- Heusler AlVMn2: HSE06+D3 unit cell dimension a 6.111 Å; vs experiment: a = 5.874 Å (L21, 298 K)
- intermetallic Cu4ZnAl in C2/m, #12, +0.75% biaxial strain in the (100) plane: PBEsol unit cell dimension a 8.233 Å, lattice constant b 3.504 Å, c-axis lattice parameter 5.371 Å, calculated density 7.858 g/cc, mean NN distance 2.554 Å, minimum first-shell distance around Zn 2.558 Å
- C18H12N2O2 in P-1, #2: rVV10 unit cell dimension a 3.763 Å, lattice constant b 6.294 Å, c-axis lattice parameter 13.58 Å, calculated density 1.495 g/cc, mean NN distance 1.158 Å; vs experiment: a = 3.817, b = 6.516, c = 13.531 Å (single crystal, 293 K, single-crystal X-ray diffraction, on the paper's own axes)
- copper indium sulfide (Cu3InS6) in Cmmm, #65: PBEsol unit cell dimension a 8.952 Å, lattice constant b 10.62 Å, c-axis lattice parameter 3.741 Å, calculated density 4.651 g/cc, mean NN distance 2.320 Å
- B2 RhGd: PBE0 unit cell dimension a 3.461 Å; vs experiment: a = 3.443 Å (CsCl type)
- intermetallic Hf2NbRh6Zn3 in Immm, #71, -2.25% uniaxial strain along [010]: r2SCAN unit cell dimension a 4.433 Å, lattice constant b 6.055 Å, c-axis lattice parameter 13.30 Å, calculated density 11.76 g/cc, mean NN distance 2.664 Å, minimum first-shell distance around Rh 2.647 Å
- rubidium scandium telluride (RbScTe2) in R3m, #160, Sb on the Te site (Sb_{Te}) (site 2 of 2), 1 in 14: r2SCAN unit cell dimension a 4.293 Å, c-axis lattice parameter 25.83 Å, mean dopant-site bond length (CN = 3) 2.933 Å, volumetric strain based on volume per atom -0.476 %
- chromium molybdenum vanadium nitride (Cr2MoVN4) in P-6m2, #187, -0.75% biaxial strain in the (0001) plane: r2SCAN unit cell dimension a 2.743 Å, c-axis lattice parameter 10.54 Å, calculated density 7.420 g/cc, mean NN distance 2.048 Å, minimum first-shell distance around Mo 2.117 Å, maximum first-shell bond length around molybdenum 2.117 Å
- Ta2NbW4 in Cm, Zr substituting for Ta (8-fold site), 1 in 8: r2SCAN unit cell dimension a 4.591 Å, lattice constant b 3.207 Å, c-axis lattice parameter 16.13 Å, mean dopant-site bond length (CN = 8) 2.816 Å, volumetric strain based on volume per atom 0.648 %
- claudetite (As2O3): r2SCAN+rVV10 unit cell dimension a 4.525 Å, lattice constant b 12.846 Å, c-axis lattice parameter 6.680 Å, beta 127.92 degrees; vs experiment: a = 4.546, b = 13.001 Å (X-ray diffraction, on the paper's own axes)
- Fe2P2O7 in C2/m, #12: r2SCAN unit cell dimension a 6.513 Å, lattice constant b 8.044 Å, c-axis lattice parameter 4.680 Å, calculated density 3.946 g/cc, mean NN distance 1.619 Å, angle β between the conventional lattice vectors a and c 101.3 degrees
- NiWO4 in P2/c, As substituting for W, 25% As: r2SCAN (remark: not the ground state) unit cell dimension a 4.520 Å, lattice constant b 5.582 Å, c-axis lattice parameter 4.862 Å, mean dopant-site bond length (CN = 6) 1.872 Å, volumetric strain based on volume per atom -3.560 %
- CsHO in Cmc21, -3% biaxial strain in the (001) plane: r2SCAN unit cell dimension a 4.203 Å, lattice constant b 11.07 Å, c-axis lattice parameter 4.656 Å, calculated density 4.597 g/cc, mean NN distance 1.613 Å, minimum first-shell distance around H 0.971 Å
- CdI2-type GeI2 in P-3m1, #164: r2SCAN+D3 unit cell dimension a 4.233 Å, c-axis lattice parameter 6.937 Å; vs experiment: a = 4.249 Å (CdI2 type)
- α-Nb2C in Pnma, #62: r2SCAN+D3 unit cell dimension a 10.929 Å, lattice constant b 3.080 Å, c-axis lattice parameter 4.955 Å
- pyrite-type SnO2 in Pa-3, #205, Y on the Sn site (Y_{Sn}), 1 in 8: r2SCAN unit cell dimension a 5.159 Å, mean dopant-site bond length (CN = 6) 2.255 Å, volumetric strain based on volume per atom 3.394 %
- GeSe2 in P6_3mc, #186, -3% biaxial strain in the (0001) plane: r2SCAN+rVV10 unit cell dimension a 3.489 Å, c-axis lattice parameter 12.52 Å, calculated density 5.799 g/cc, mean NN distance 2.522 Å, minimum first-shell distance around Se 2.522 Å, maximum first-shell bond length around selenium 2.523 Å; vs experiment: unstrained GeSe2 (amorphous): density = 4.22 g/cm³
- intermetallic Cu3ZnAl2 in Imma, #74: r2SCAN unit cell dimension a 4.132 Å, lattice constant b 5.952 Å, c-axis lattice parameter 12.40 Å, calculated density 6.751 g/cc, mean NN distance 2.539 Å, minimum first-shell distance around Zn 2.553 Å
- Mg4Sr2Ba2Si3Ge in I4mm, #107: r2SCAN unit cell dimension a 6.506 Å, c-axis lattice parameter 15.47 Å, calculated density 3.571 g/cc, mean NN distance 3.004 Å
- C14H14N4O4 in P-1, #2: HSE06+D3 unit cell dimension a 4.672 Å, lattice constant b 8.751 Å, c-axis lattice parameter 8.974 Å, calculated density 1.476 g/cc, mean NN distance 1.133 Å, minimum first-shell distance around N 1.245 Å
- intermetallic BaPt2Zn2 in I4/mmm, #139, at 1 GPa: r2SCAN unit cell dimension a 4.345 Å, c-axis lattice parameter 10.95 Å, calculated density 10.58 g/cc, mean NN distance 2.731 Å, minimum first-shell distance around Pt 2.575 Å, maximum first-shell bond length around platinum 2.710 Å
- ordered GeSe0.5Te0.5, 2D slab, under +0.75% of biaxial strain in its plane: PBEsol unit cell dimension a 4.080 Å, lattice constant b 4.215 Å, height difference Δz between the highest and lowest atoms 2.821 Å
- chromium sulfide (CrS) in P6_3/mmc, #194, +2.4% biaxial strain in the (0001) plane: PBEsol unit cell dimension a 3.374 Å, c-axis lattice parameter 5.556 Å, calculated density 5.095 g/cc, mean NN distance 2.393 Å, minimum first-shell distance around Cr 2.393 Å, maximum first-shell bond length around chromium 2.393 Å; vs experiment: unstrained CrS (NiAs type, P63/mmc): a = 3.455, c = 5.766 Å; unstrained CrS (hexagonal, P63/mmc): density = 4.85 g/cm³
- Hg2IrCu3 in R-3m: r2SCAN unit cell dimension a 4.873 Å, c-axis lattice parameter 13.35 Å, calculated density 14.23 g/cc, mean NN distance 2.619 Å, average distance between Hg and its 16 nearest neighbours 3.007 Å
- intermetallic Co5Al in P-62m, #189, +1% biaxial strain in the (0001) plane: PBEsol unit cell dimension a 4.337 Å, c-axis lattice parameter 3.998 Å, calculated density 8.203 g/cc, mean NN distance 2.462 Å, minimum first-shell distance around Al 2.486 Å, maximum first-shell bond length around aluminum 2.504 Å
- L12 Pt3Cr in Pm-3m, #221, Sb on the Cr site (Sb_{Cr}), 1 in 8: r2SCAN unit cell dimension a 3.916 Å, mean dopant-site bond length (CN = 12) 2.815 Å, volumetric strain based on volume per atom 1.730 %
- AlIn2BN4 in I-4, #82: r2SCAN unit cell dimension a 4.581 Å, c-axis lattice parameter 8.520 Å, calculated density 6.009 g/cc, mean NN distance 1.790 Å, minimum first-shell distance around In 2.152 Å, maximum first-shell bond length around indium 2.195 Å
- hcp Lu: r2SCANh unit cell dimension a 3.494 Å, c-axis lattice parameter 5.633 Å; vs experiment: a = 3.52, c = 5.57 Å (hcp (A3))
- intermetallic TiMoCo3Pt3 in P-4m2, #115, -2.25% biaxial strain in the (001) plane: PBEsol unit cell dimension a 3.653 Å, c-axis lattice parameter 7.761 Å, calculated density 14.53 g/cc, mean NN distance 2.586 Å, minimum first-shell distance around Pt 2.583 Å, maximum first-shell bond length around platinum 2.738 Å
- ordered InP0.5As0.5 in Pm, #6, +0.5% biaxial strain in the (100) plane: r2SCAN unit cell dimension a 7.327 Å, lattice constant b 4.269 Å, c-axis lattice parameter 10.45 Å, calculated density 5.115 g/cc, mean NN distance 2.584 Å, minimum first-shell distance around P 2.557 Å
- cesium cadmium tin chloride (Cs2CdSnCl6) in Fm-3m, #225, Br on the Cl site (Br_{Cl}), 1 in 18: r2SCAN unit cell dimension a 10.86 Å, mean dopant-site bond length (CN = 2) 2.831 Å, volumetric strain based on volume per atom 0.878 %
- zirconium cobalt silicide (Zr2Co3Si4) in P2_1/c, #14: PBEsol unit cell dimension a 7.270 Å, lattice constant b 6.750 Å, c-axis lattice parameter 5.157 Å